First-principles data

AsCa₂H (space group P3̄m1) by DFT-PBE → calculated band gap 0.59 eV
NaO₅SbTi (space group Cc) by DFT-HSE06 → calculated band gap 4.05 eV
lithium zirconium nitride (space group P3̄m1) by HSE06@PBE → calculated band gap 2.99 eV
Tl2GeBr6 (space group P-3m1) by rev-vdW-DF2 → calculated band gap 0.45 eV
2H-molybdenum diselenide by DFT-HSE06 → calculated band gap 1.62 eV; vs observed: band gap = 1.1 eV (2H, indirect)
ZrCuSiAs-type AsLaOZn by DFT-HSE06 → calculated band gap 1.29 eV; vs observed: band gap = 1.5 eV (tetragonal ZrCuSiAs-type, quoted from earlier work)
cadmium(II) hydroxide (space group Cmc2₁) by DFT-HSE06 → calculated band gap 3.18 eV; vs observed: Cd(OH)2 (P-3m1): band gap = 4.45 eV (nanostructure, 40 nm, optical absorption)
ZnVO2(PO4) (space group P1) by DFT-r2SCAN → calculated band gap 3.36 eV
CrI₆Ti (space group R3) by PBE+D3(BJ) → calculated band gap 0.00 eV
Be₅W (space group F4̄3m) by DFT-r2SCAN → calculated band gap 0.00 eV
MnScZn (space group P4₁22) by DFT-r2SCAN → calculated band gap 0.00 eV
tantala (space group Cmmm) by HSEsol → calculated band gap 3.48 eV; vs observed: Ta2O5 (phase not stated): band gap = 4.2 eV (300 K)
ordered Sn₀.₂₅Si₀.₇₅ (space group P3m1) by PBE0 → calculated band gap 1.26 eV
beryllium carbonate (space group Ama2) by DFT-r2SCAN → calculated band gap 6.59 eV
barium metasilicate (space group P2₁2₁2₁), start: r²SCAN by GW (G0W0@r2SCAN) → calculated band gap 7.50 eV
MgV3O6 (space group R3) by DFT-r2SCAN → calculated band gap 0.00 eV